[r²SCAN] VCo2Pd in R-3m, #166: minimum vanadium–cobalt bond distance d_min = 2.41 Å, NN Pd–Pd separation = 2.60 Å, minimum vanadium–palladium bond distance d_min = 2.60 Å
[r²SCAN] Mg2Ta2Ir3 in R-3m, #166: unscreened plasma energy of the conduction electrons = 3.66 eV, lowest bare plasma energy over all polarisations = 3.15 eV, lowest plasmon energy ħω_pl = 16.71 eV, percentage of solar radiation absorbed by an opaque slab = 53 %, luminous transmittance of a 10 nm thick film = 24 %, bandwidth of hyperbolic dispersion = 0.00 eV
[r²SCAN] Co3PdPt4 in Cmmm, #65: bare plasma frequency ω_pl = 5.47 eV, Fermi velocity v_F (rms) = 5.04 ×10⁵ m/s, bulk resistivity × electron mean free path = 10.2 ×10⁻¹⁶ Ω m², lowest free-carrier plasma energy = 4.92 eV, max. plasma freq. = 5.84 eV, electrical resistivity times electron mean free path (ρ·λ) for transport along the best axis = 9.25 ×10⁻¹⁶ Ω m²
[r²SCAN] Sc4InSe6 in Cmcm: D_calc = 4.94 g/cm^3, decomposition energy ΔE_d (compound minus competing phases) = 114 meV/atom, cohesive energy (E_coh) = 4.74 eV/atom, total density of states (TDOS) at E_F = 0.28 per eV per atom
[HSE06] ordered RuI1.5Br1.5 in Pm, #6: computed energy gap = 0.82 eV
[r²SCAN] La2ZnO2 in I4/mmm, #139: electrical resistivity of a square nanowire 8 nm wide at 300 K (r2SCAN, with any SOC correction) = 55.6 uOhm cm, electron transport relaxation time τ_tr at 300 K (Drude model, r2SCAN, incl. any SOC correction) = 6.3 fs, phonon-limited resistivity at 77 K from the Ziman formula (r2SCAN, including any spin-orbit correction) = 13.06 uOhm cm, unscreened plasma frequency (r2SCAN, spin-orbit corrected where applicable) = 3.45 eV, r2SCAN phonon-limited temperature coefficient of resistivity α at 300 K with any correction for spin-orbit coupling = 0.355 % per K, ρ_max/ρ_min over crystal directions = 5.06
[r2SCAN + spin-orbit coupling] Sr3Lu4O9 in R32, #155, holes (remark: The holes are so heavy that they may hop rather than move in bands, which the calculation assumes): largest ratio of power factor to scattering time at 300 K = 5.7 ×10¹⁰ W/(m K² s), largest ratio of power factor to scattering time at 600 K = 7.6 ×10¹⁰ W/(m K² s), largest ratio of power factor to scattering time at 900 K = 8.1 ×10¹⁰ W/(m K² s)
[rev-vdW-DF2] ordered HfTaS0.5Se3.5 in P3m1, #156: formation energy = -1.08 eV/atom
[PBEsol+DMFT] SrCu3Si4O12 in Im-3: maximum dynamically screened moment of a d shell in the paramagnetic state = 0.897 Bohr magnetons, largest instantaneous d-shell moment m_inst = 0.953 Bohr magnetons
[r2SCAN+rVV10] tetragonal germanium dioxide (110) on cubic indium phosphide (110): work of separation W_sep = 0.694 J m⁻², shortest interfacial contact distance = 1.70 Å, interface dipole Δ = 1.70 eV
[r²SCAN] Na4NpTa3N8 in R-3m: total DOS at the Fermi energy calculated with SOC = 0.19 per eV per atom
[MACE-MPA-0 (machine-learned potential)] Ca2Fe2Ge2N in C2/m, #12: minimum optical phonon frequency ω_min at the Γ point (imaginary modes negative) = 102.0 cm⁻¹
[r²SCAN] Pd2Pt8In in C2/m, #12: average interband ε₂ between 800 and 2500 nm = 79
[PET-MAD-S 1.6 (machine-learned potential)] NbO in Pm-3m, #221, uniaxially strained by +0.5% along [111]: mean atomic volume = 12.6 A^3/atom [lab value: unstrained NbO (Pm-3m): volume = 12.44 Å³/atom (diffraction)]
[r²SCAN] TiGeO4 in Cmmm, #65: frequency of the most intense Raman mode = 639 cm⁻¹, % of total integrated Raman intensity in the dominant peak = 56, Raman efficiency (strongest line) = 390 ×10⁻⁹ per cm per sr, differential Raman cross section per unit volume summed over all lines = 710 ×10⁻⁹ per cm per sr, mean optical dielectric constant = 5.38
[r²SCAN] URuSb2 in P4/nmm, #129: unscreened plasma energy of the conduction electrons = 2.94 eV, lowest bare plasma energy over all polarisations = 1.57 eV, plasmonic figure of merit −ε′/ε″ at 633 nm = 0.10, percentage of solar radiation absorbed by an opaque slab = 41 %, luminous transmittance of a 10 nm thick film = 24 %, average interband ε₂ between 800 and 2500 nm = 47